Within r2SCAN meta-GGA, ordered Hf₀.₂Ti₀.₈In (space group P4/mmm, #123) is found to have a V/N of 19.7 Å^3/atom.
Ca₃ZnP (space group Pnma, #62) was studied in r2SCAN+rVV10 shifted to the HSE06 gap, where its theoretical absorption onset relative to the band gap equals 0.08 eV, its direct-transition absorption onset at α = 10 × 10⁴ cm⁻¹ equals 0.48 eV, its α_direct at λ = 589 nm equals 32 per μm and its ideal solar cell efficiency for a 0.5 μm thick absorber with direct absorption only equals 2.1 %.
Within r2SCAN meta-GGA, SrFeCoSi₂ (space group I4̄m2, #119) is found to have a spectral position of the reflectivity minimum of 440 nm and a reflectance at the dip minimum of 37 %.
Within r2SCAN+rVV10, a LaTe (100)/cubic GaN (100) stack (remark: this method failed a lab check: work of separation) is found to have an interfacial work of separation of 3.04 J m-2.
calcium oxide (CaO) was studied in HSEsol (remark: without LO-TO splitting), where its maximum zone-center phonon frequency (no LO-TO splitting) equals 291 cm^-1. As measured, CaO (Fm-3m) has a highest zone-centre phonon of 295 cm⁻¹ (infrared dielectric response).
CaMg₁₄ZnO₁₆ (space group P4/mmm, #123) was studied in r2SCAN meta-GGA, where its largest ω_LO among the polar modes equals 730 cm^-1.
Within r2SCAN meta-GGA, MgIn₂Sn₆ (space group C2/m, #12) is found to have an ε_2 at 3 eV excluding the intraband (Drude) term of 28 and an ε_2 at 5 eV excluding the intraband (Drude) term of 4.7.
Ti3Pt3Zn2 (space group Immm) was studied in r2SCAN meta-GGA, where its average Bader volume of Ti equals 10.0 Å³, its average Bader volume of Pt equals 21.2 Å³ and its average Bader volume of Zn equals 12.8 Å³.
Within HSE06 hybrid DFT, Li₂PbUO₆ (space group R3, #146) is found to have a theoretical minimum vertical gap between the valence and conduction bands of 3.16 eV, a theoretical E_gap with SO coupling of 2.73 eV and a theoretical SOC-corrected minimum direct gap of 2.88 eV.
Within DFT (PBEsol), SrMn₂Al₉ (space group P6/mmm, #191) is found to have a magnetic moment per atom of 0.22 μB/atom.
LiHfRhPb (space group F4̄3m, #216) was studied in rMS-RPBEl (remark: doubtful), where its CBM effective mass equals 2.25 mₑ.
R3m BaTiO3(11-20) on P63/mmc InGaO3(11-20) was studied in r2SCAN+rVV10, where its interfacial work of separation equals 1.43 J m-2, its minimum distance across the interface d_min equals 1.90 Å and its interface dipole barrier equals 0.19 eV.